r2SCAN shifted to the HSE06 gap predicts that monoclinic Ac2O(CN2)2 (space group C2/c, No. 15) has a 589 nm refractive index along an indicatrix axis inclined at 34° to a of 1.88, a b-axis refractive index at 589 nm of 2.05 and a n(589 nm) at 49° from c of 2.22. r²SCAN predicts that amorphous Ta50N28B22 (remark: a learned potential made the glass) has a ρ of 13.147 g/cm³, a mean coordination number ⟨r⟩ of 9.247, an average bond length of 2.531 Å and a ΔE_f of -0.641 eV atom⁻¹. r2SCAN+rVV10 shifted to the HSE06 gap gives monoclinic cesium chromium tin sulfide CsCrSnS4 (space group Pm, No. 6) a calculated excess of the optical onset over the energy gap of 0.58 eV, a direct absorption edge (α = 10 μm⁻¹) of 3.21 eV, a direct-transition absorption coefficient α(589 nm) of 0.00 per μm and an ideal solar cell efficiency for a 0.5 μm thick absorber with direct absorption only of 8.6 %. r2SCAN+rVV10 predicts that trigonal Ni12GaTe20Br3 (space group P-3m1, No. 164) has a cell volume per atom of 24 Å³/atom. vdW-DF3-opt1 gives the tetragonal Ta-Mo compound TaMo(100) surface (space group P4/nmm, No. 129) (6.4 Å slab) (remark: doubtful: it includes the strain energy of another functional's geometry) a surface energy of 3.6 J/m2. r2SCAN with HSE06 band edges predicts that zirconium incorporated on the bismuth sublattice in monoclinic Bi14O16(SeO4)5 (space group C2, No. 5) (equilibrated with the material's decomposition phases, lattice site 4c (0.03, 0.0, 0.32)) has a formation energy with the Fermi level at midgap of 1.26 eV. a dielectric-dependent hybrid + spin-orbit coupling predicts that the interface of BiAlO3 with CaTi0.75Hf0.25O3 grown on BiAlO3(001) (remark: this method failed a lab check: barrier for electrons) has a conduction band lineup (CaTi0.75Hf0.25O3 measured from BiAlO3) of 0.084 eV. r2SCAN + spin-orbit coupling predicts that inverse Heusler Mn2CoSi (space group F-43m) has a m_L(Co) with spins along the a direction of 0.035 μ_B. r2SCAN+rVV10 shifted to the HSE06 gap predicts that monoclinic thallium erbium thulium telluride Tl3Er2TmTe6 (space group C2/m, No. 12) has a b-axis refractive index at 589 nm of 3.44, a n_a(589 nm) of 3.44 and a RI (λ = 589 nm, ⊥ ab plane) of 3.53. r2SCAN+D3(BJ) gives CdI2-type nickel dioxide (+0.75% uniaxial deformation along [1-100]) an energy difference ΔE with respect to the unstrained lattice of 0.549 meV/atom and a uniaxial normal stress (compression negative) of 2.631 GPa. r2SCAN+rVV10 with HSE06 band edges gives Co on Ga's site in InGa2As3 (space group Cc) (site 4a at 0.5 0.25 -0.0, in the growth that favours it most) a formation energy with the Fermi level at midgap of 1.05 eV. Measurements on K2NaCrF6 (Fm-3m) find a volume of 14.17 Å³/atom (293 K, diffraction). HSE predicts that elpasolite K2NaCrF6 has a cell volume per atom of 14 Å³/atom.